Simulation summary

cubic NaIn2CrF6 (sodium indium chromium fluoride) (Fm-3m, no. 225); r2SCAN+U; mean atomic volume: 14.9 Å^3/atom
rhombohedral ordered Cd0.6Zn0.4S0.8Te0.2 (R3m, no. 160); AM05; mean atomic volume: 24.7 Å^3/atom
triclinic Ni7PdSi8 (nickel palladium silicide) (P-1, no. 2); r2SCAN; mean atomic volume: 12.3 Å^3/atom
tetragonal Sr-Ti-Rh compound SrTiRh (P4/nmm, no. 129); r2SCAN; mean atomic volume: 26.4 Å^3/atom
tetragonal Mg-Ag-In compound MgAgIn (I4mm, no. 107); r2SCAN; mean atomic volume: 20.2 Å^3/atom
orthorhombic BiOSbSr4 (Cmcm, no. 63); r2SCAN+rVV10; mean atomic volume: 30.7 Å^3/atom
orthorhombic BeSeTeZn (Pmc21, no. 26); PBEsol; mean atomic volume: 22.1 Å^3/atom
tetragonal IrTi, uniaxial [110] strain of -1.6%; r2SCAN; mean atomic volume: 14.8 Å^3/atom; vs experimental value: unstrained IrTi (P4/mmm): volume 15.21 Å³/atom (diffraction)
tetragonal CaO3Ti, uniaxial [110] strain of -0.75%; r2SCAN; mean atomic volume: 11.1 Å^3/atom; vs experimental value: unstrained CaO3Ti (I4/mcm): volume 11.76 Å³/atom (298 K, diffraction)
tetragonal La2O5Te2Zr2 (I4/mmm, no. 139), under 6 GPa pressure; HSE06; mean atomic volume: 19.1 Å^3/atom
Na3PrTb2Te6 (C2/m); r2SCAN+rVV10; mean atomic volume: 31.9 Å^3/atom
2H-AsGa; r2SCAN; mean atomic volume: 22.8 Å^3/atom; vs experimental value: AsGa (F-43m): volume 22.59 Å³/atom (diffraction)
trigonal BrClH2O2PbSr (P3m1, no. 156), uniaxial [11-20] strain of +0.8%; HSE06; mean atomic volume: 19.7 Å^3/atom
tetragonal Mn-Ni-Rh compound MnNi2Rh5 (I4/mmm, no. 139); r2SCAN; mean atomic volume: 13.0 Å^3/atom
monoclinic GaInLa3Pt3Sn (Pm, no. 6), under biaxial strain of -4.5% in the (100) plane; r2SCAN; mean atomic volume: 22.3 Å^3/atom
tetragonal FH2K2Rb (I4/mmm, no. 139), under biaxial strain of +1.5% in the (001) plane; LAK; mean atomic volume: 22.5 Å^3/atom
orthorhombic Ca-Ag-Zn compound Ca2Ag4Zn5 (Fmmm, no. 69); r2SCAN; mean atomic volume: 19.5 Å^3/atom
orthorhombic ordered Mg0.75Zn0.25Se (Amm2, no. 38), under biaxial strain of -2% in the (010) plane; optPBE-vdW; mean atomic volume: 26.8 Å^3/atom
monoclinic Ag-Au-Zn compound Ag5Au2Zn12 (C2/m, no. 12); r2SCAN; mean atomic volume: 15.7 Å^3/atom
LaW2Si2C (P4/mmm); r2SCAN; mean atomic volume: 16.4 Å^3/atom
Nb6Cr (C2/m), -1% uniaxial strain along [100]; SevenNet-l3i5 (machine-learned potential); mean atomic volume: 17.5 Å^3/atom
trigonal PbPtPuO6 (lead platinum plutonium oxide) (P-31c, no. 163); r2SCAN; mean atomic volume: 15.0 Å^3/atom
orthorhombic ordered Ge0.5Si0.5O2 (Cmmm, no. 65); r2SCAN; mean atomic volume: 8.5 Å^3/atom
monoclinic Tl2PmYSe4 (thallium promethium yttrium selenide) (P2/m, no. 10); r2SCAN+rVV10; mean atomic volume: 29.3 Å^3/atom
cubic MgS (magnesium sulfide) (F-43m, no. 216); PBE; mean atomic volume: 23.1 Å^3/atom; vs experimental value: MgS (Fm-3m): volume 17.61 Å³/atom (diffraction)
tetragonal MgNi2PdN (magnesium nickel palladium nitride) (P4/mmm, no. 123); r2SCAN; mean atomic volume: 11.6 Å^3/atom
orthorhombic Rb-K-Ag-Au compound Rb2KAg9Au6 (Pnma, no. 62); r2SCAN; mean atomic volume: 23.9 Å^3/atom
Tl2NpBr8 (C2/m); r2SCAN+rVV10; mean atomic volume: 34.4 Å^3/atom
hexagonal Mn3S2Te (P63mc, no. 186); HSE06; mean atomic volume: 25.9 Å^3/atom
monoclinic Na2Ca2ReO6 (sodium calcium rhenium oxide) (C2/m, no. 12); r2SCAN; mean atomic volume: 14.0 Å^3/atom
Sc6AuAl5 (Cmmm); r2SCAN; mean atomic volume: 19.4 Å^3/atom
tetragonal SrZn2Si2 (strontium zinc silicide) (I4/mmm, no. 139); r2SCAN; mean atomic volume: 19.0 Å^3/atom